1. Sb₂S₃(101)/Cu₂GeS₃(010): r2SCAN+rVV10 with HSE06 band edges hole barrier from Sb₂S₃ into Cu₂GeS₃ -1.02 eV, electron barrier from Cu₂GeS₃ into Sb₂S₃ -0.461 eV
2. TiNbMo3 in R3m: DFT-PBEsol softest optical mode frequency at q = 0 (negative if unstable) 189.3 cm⁻¹, ab-plane electron-phonon resistivity at room temperature 10.46 micro-ohm cm, phonon resistivity ρph parallel to c at room temperature 11.16 micro-ohm cm, total EPC strength λ 0.328, electronic mean free path at room temperature 8.690 nm
3. MnNpBr₆ in R-3: r2SCAN+U+rVV10 E_above_hull 12 meV atom⁻¹, density 5.28 g cm⁻³, formation enthalpy with spin-orbit coupling -1.454 eV per atom
4. Ag2AlGaS4 in P3m1, 1 + 1 superlattice: DFT-HSE06 density 4.896 g cm⁻³, ⟨dNN⟩ 2.429 Å, cell parameter a 3.547 Å, lattice constant c 13.71 Å, average distance d_avg from Al to the 6 nearest atoms 2.429 Å, average distance d_avg from Ga to the 6 nearest atoms 2.455 Å
5. zinc replacing germanium or silicon at the interface between the Ge layer and the Si₀.₂₅Ge₀.₇₅(001) substrate, 0.79×10¹⁴ per cm²: DFT-r2SCAN (remark: the alloy is an ordered stand-in) interfacial segregation energy relative to bulk Si₀.₂₅Ge₀.₇₅ -0.19 eV, interfacial segregation energy (Ge bulk reference) 0.06 eV
6. Mn2Fe3Al4 in P-3m1, (10-13) surface: DFT-r2SCAN E_surf 1.71 J/m2
7. Na2HgO2 in I4/mmm: r2SCAN+rVV10 modulus of elasticity in shear 25 GPa, modulus of elasticity 66 GPa
8. Na₂LiCoH₆ in P-3m1: DFT (LDA) me* 0.68 m₀
9. Pt₅SnSi in P4/mmm, (001) facet: DFT-r2SCAN E_surf 1.68 J/m2
10. Li₁₁MgSi₄ in P-43m: DFT-r2SCAN spectral width of the transparent region above the lowest plasmon frequency 0.79 eV, hyperbolic bandwidth 0.00 eV, chroma in the L*a*b* color space 38, lightness L* 41, a* (+ red, − green) 7, b* value -37
11. Sc₈PdCu₂ in C2/m, Ag dopant on a Cu site (AgCu), 12.5% Ag: DFT-HSE06 DOS near EF (about ±0.4 eV) 0.609 states/eV per atom
12. MnPd₄Pt in C2/m: DFT-PBEsol (remark: not the ground state) volume 14.5 Å3/atom
13. ordered Zr₀.₅Ti₁.₅N in Imma, at 2 GPa: DFT-r2SCAN softest optical mode frequency at q = 0 (negative if unstable) 67.56 cm⁻¹
14. tungsten trioxide (WO₃) in P2₁/c, S dopant on an O site (SO), site 4e at 0.25 0.18 0.49: r2SCAN with HSE06 band edges (remark: further charges may be stable) luminescence band width at room temperature for capture of a hole by the defect with charge 0 0.62 eV
15. calcium orthostannate (Ca₂SnO₄) in Pbam, N dopant on an O site (NO), site 4g at 0.23 0.05 0: DFT-HSE06 (3+/2+) charge transition level above the VBM 0.99 eV, (3+/2+) charge transition level below the CBM 3.55 eV, (0/1-) charge transition level above the VBM 2.52 eV, (0/1-) charge transition level below the CBM 2.01 eV
16. alpha-alumina in R-3c, complex of a Zr dopant on an Al site and a Si dopant on an Al site (ZrAl–SiAl): DFT-HSE06 binding energy for (Si_Al-Zr_Al)•• from Si_Al• + Zr_Al• (energy cost of separating the pair) -0.35 eV, binding energy for (Si_Al-Zr_Al)× from Si_Al• + Zr_Al′ (energy cost of separating the pair) 2.36 eV, binding energy for (Si_Al-Zr_Al)′′ from Si_Al′ + Zr_Al′ (energy cost of separating the pair) 1.70 eV
17. BaNi₃Sb₂ in C2/m: DFT-r2SCAN electric field gradient Vzz at Ba -6.13 ×10²¹ V/m², EFG asymmetry parameter η at the Ba site 0.30, abs(CQ) for Ba 35.0 MHz, highest Ba NQR frequency 17.8 MHz
18. PdAsS in P2₁3: DFT-r2SCAN (remark: metallic, and in good metals electrons carry most of the heat) κe (Wiedemann–Franz, 300 K) 14 W/(m K), bulk/shear modulus ratio 2.67, longitudinal speed of sound 4.99 km/s, transverse wave speed cT 2.50 km/s, average acoustic velocity 2.80 km/s, Debye temperature θD 319 K, amorphous limit of the lattice thermal conductivity 0.81 W/(m K)
19. MoNi₆Sb in Pmm2: DFT-r2SCAN lightness in the CIE L*a*b* color space 84, CIELAB a* 0.00, b* 1, chroma C* 1
20. SmPd₂Si in Pnma: DFT-r2SCAN (remark: 4f moments left out) magnetization M 0.00 Bohr magnetons per atom
21. Tl₃Bi(PO₄)₂ in P-3m1: r2SCAN shifted to the HSE06 gap refractive index in the long-wavelength limit 2.01, high-frequency dielectric constant ε∞ 4.02, n(589 nm) 2.06, long-wavelength refractive-index anisotropy 0.014, Δn at 589 nm 0.018, Abbe's number 25
22. germanium dioxide (GeO₂) in Ama2: DFT-r2SCAN Raman shift Δν̃ of the most intense peak 405 cm⁻¹, integrated intensity of the strongest Raman line as a percentage of the total 79, Raman efficiency dS/dΩ of the most intense line 250 ×10⁻⁹ per cm per sr, Raman efficiency summed over all modes 310 ×10⁻⁹ per cm per sr, average electronic contribution to the dielectric constant 2.60; vs experiment: GeO2 (P42/mnm): electronic permittivity = 4.1 (in the basal plane)
23. CaMgPd₂Al₂ in P-3m1: DFT-r2SCAN electron occupation of the 4d subshell per palladium atom 9.5, occupied Pd 4d band center relative to the Fermi level -3.57 eV, electron occupation of the 3p subshell per aluminum atom 2.6, occupied Al 3p band center relative to the Fermi level -2.56 eV
24. KB₂SbO₆ in R-3: DFT-PBEsol bulk modulus B0 62 GPa
25. P-421c Pd4S(001) on Pbca HfO2(010): r2SCAN+rVV10 smallest cross-interface atomic separation 2.05 Å, interface dipole barrier -0.06 eV
26. YMg11Ag in C2/m: DFT-r2SCAN elastic constant C11 89.3 GPa, elastic constant C12 20.7 GPa, elastic constant C13 22.0 GPa, elastic constant C22 83.5 GPa, elastic constant C23 31.2 GPa, elastic constant C33 82.7 GPa
27. LiPrO2 in P21/c, Li on Pr's site: r2SCAN with HSE06 band edges (remark: further charges may be stable; 4f levels left out) (1-/2-) charge transition level above the VBM 1.18 eV, (1-/2-) charge transition level below the CBM 3.78 eV
28. calcium triphosphide (CaP₃) in C2/m: DFT-r2SCAN real part of the dielectric function at 633 nm 14, imaginary part of the relative permittivity at 633 nm 4.4
29. KSi₂P₃ in C2/c, vacant K site (VK), site 8f at 0.08 0.19 0.07: DFT-HSE06 (remark: further charges may be stable) (0/1-) charge transition level above the VBM 0.30 eV, (0/1-) charge transition level below the CBM 1.38 eV
30. lithium vanadium oxyfluoride (Li₂VO₂F) in C2/m: r2SCAN + spin-orbit coupling orbital moment μL of V for b-axis magnetisation -0.036 μB
31. YCo₄B in P6/mmm: DFT-r2SCAN per-axis rms displacement of Y atoms from equilibrium at 0 K 0.039 Å, per-axis rms displacement of Co atoms from equilibrium at 0 K 0.040 Å, per-axis rms displacement of B atoms from equilibrium at 0 K 0.058 Å
32. PaSeSBr in P3m1: r2SCAN+rVV10 abs(CQ) for S 1.53 MHz, highest S NQR frequency 0.765 MHz, electric field gradient Vzz at Br 14.2 ×10²¹ V/m², EFG asymmetry parameter η at the Br site 0.00, abs(CQ) for Br 106 MHz, highest Br NQR frequency 52.9 MHz